Computed values

Experiment gives Sb2S3 (Pnma) a thermal conductivity of 1.3 W/(m K) (300 K). According to r2SCAN+rVV10, stibnite Sb2S3 (at T = 300 K) has a lattice thermal conductivity of 1.5 W/(m K), an isotopically pure lattice thermal conductivity of 1.5 W/(m K), a lattice thermal conductivity in 100 nm grains of 1.2 W/(m K), a lattice thermal diffusivity of 0.93 mm²/s, an isochoric heat capacity of 1.56 MJ/(m³ K) and a heat capacity weighted anharmonic linewidth percent of frequency of 5.9.
When ZnSc2S4 (Fd-3m) is measured, the band gap is 2.1 eV (powder, 300 K, optical). According to B3LYP, ZnSc2S4 thiospinel has a computed least direct gap of 2.01 eV.
At the r2SCAN level, NiHg in Pm-3m, cubic shows a magnetic moment of 0.00 μB/atom.
According to PET-MAD-S 1.6+D3(BJ) (machine-learned potential), Rb2AgCl7 in I4/mmm has a formation energy of -1.17 eV/atom.
According to HSE06, Cr2ZrO8 in Pmn21, orthorhombic has a computed band gap of 3.60 eV.
According to r2SCAN + spin-orbit coupling, valence-band holes in Pb2(BO3)Br in P321, trigonal has a Seebeck coefficient at 600 K (doping 1e+18 per cm³) of 746 μV/K, a Seebeck coefficient at 600 K (doping 1e+19 per cm³) of 548 μV/K, a Seebeck coefficient at 600 K (doping 1e+20 per cm³) of 352 μV/K and a Seebeck coefficient at 600 K (doping 1e+21 per cm³) of 167 μV/K.
At the PET-OMat-S (machine-learned potential) level, α-Li3BN2 (P = 10 GPa) (remark: without LO-TO splitting) shows a highest zone-center phonon of 1763 cm-1.
At the r2SCAN+U level, CuFeO3 in R-3, rhombohedral shows a shear modulus of 92.0 GPa, a Young's modulus of 241 GPa, a Poisson ratio of 0.31, a density of 5.70 g/cm³, a hydrostatic bulk modulus of 208 GPa and a universal anisotropy index of 0.04.
According to HSE06, the (001) surface of Y4RhNi in C2/c, monoclinic (5.0 Å thin film) has a work function of 2.94 eV.
At the r2SCAN level, Ca2MgPt3Ge4 in P-4m2 shows a unscreened plasma energy of free electrons of 5.12 eV, a least unscreened plasma energy over polarisations of 4.47 eV, a lowest plasmon of 14.44 eV, a plasmonic quality −ε1/ε2 at 633 nm of 0.72, a sunlight absorbed by an opaque piece of 38 % and a daylight through a 10 nm film of 43 %.
According to HSE06, a neutral Co monovacancy (site 1 of 2) in Co4B3 in C2/c, monoclinic (42-atom simulation cell, B-rich chemical potentials) (remark: doubtful: it includes the strain energy of another functional's geometry) has a formation energy of 0.71 eV.
According to r2SCAN, Cl on the Te site complexed with Cl on the Te site in ZnTe (remark: the host may rearrange around Cl_Te–Cl_Te(-2)) has a metastable transition level above valence band (-1/-2) of 1.52 eV.
At the r2SCAN level, CoNi6Rh in P4/mmm, tetragonal shows a log moment slope with log volume of 0.66 and a hydrostatic bulk modulus of 219 GPa.
At the r2SCAN+rVV10 level, C30H26Cu3N4O10 in P-1 shows a shear modulus of 4.2 GPa, a Young's modulus of 11.2 GPa, a Poisson ratio of 0.34, a density of 1.90 g/cm³, a hydrostatic bulk modulus of 9.8 GPa and a universal anisotropy index of 5.0.
According to r2SCAN + spin-orbit coupling, n-type conduction in Cu2HgSnSe2S2 in Fmm2, orthorhombic (remark: The undoped crystal's own electrons and holes change the coefficient by 10 μV/K or more up to 10¹⁸ per cm³ at 300 K, up to 10¹⁹ at 600 K and up to 10¹⁹ at 900 K, and the second set's often at heavier doping and lower temperature too. Those values hang on the gap, and on giving electrons and holes the same relaxation time. r2SCAN usually makes a gap too narrow. HSE06 gives these bands a gap of 0.54 eV) has a highest power factor over relaxation time (300 K) of 3.1 ×10¹⁰ W/(m K² s), a highest power factor over relaxation time (600 K) of 11 ×10¹⁰ W/(m K² s) and a highest power factor over relaxation time (900 K) of 21 ×10¹⁰ W/(m K² s).
According to r2SCAN+rVV10, R3m NiS(02-21) on I4mm BaSrTi2O6(110) [perovskite (100)] (remark: this method failed a lab check: work of separation) has a work of separation of 0.73 J/m².
According to r2SCAN, Li3GaAl2O6 in C2/m has a quadrupole coupling size (Al) of 1.77 MHz and a highest NQR line (Al) of 0.530 MHz.
At the r2SCAN level, ordered SrCu2Sb1.5As0.5 in P-4m2, tetragonal shows a field gradient Vzz (Sr) of 1.46 ×10²¹ V/m², a field gradient's asymmetry (Sr) of 0.23, a quadrupole coupling size (Sr) of 10.7 MHz, a highest NQR line (Sr) of 1.78 MHz, a field gradient Vzz (As) of -18.7 ×10²¹ V/m² and a field gradient's asymmetry (As) of 0.00.
At the r2SCAN+rVV10 level, SnTe2 in P-3m1, trigonal shows a permittivity at 633 nm (ε1) of 3.2 and a permittivity at 633 nm (ε2) of 12.
At the SevenNet-0+D3(BJ) (machine-learned potential) level, AlGaPbBr6 in R3, rhombohedral (ε_[11-20] = -0.5%, uniaxial) shows an energy relative to the unstrained cell of 0.022 meV/atom and a uniaxial stress, positive in tension of -0.037 GPa.
According to PBEsol, Mg3S2Se in R3m, rhombohedral has a computed smallest direct gap of 2.696 eV.
According to rev-vdW-DF2, Sb2S2Te in R-3m, rhombohedral has an elastic constant C33 of 38.45 GPa, an elastic constant C44 of 26.94 GPa and a Poisson's ratio (Hill average) of 0.239.
At the r2SCAN+rVV10 level, Rb4Hg3Cl10 in I4/mmm, tetragonal shows an electron density of states mass of 0.43 m_e, an effective density of conduction states at 300 K of 7.2e+18 per cm³, a distance to the next conduction band of 1.02 eV, a hole mass of 0.75 m_e, a hole density of states mass of 1.2 m_e and an effective density of valence states at 300 K of 3.2e+19 per cm³.
At the r2SCAN level, V6FeAl in Pm-3 shows a colour CIELAB (L*) of 84, a colour CIELAB (a*) of 1, a colour CIELAB (b*) of 4 and a colour CIELAB (C*) of 4.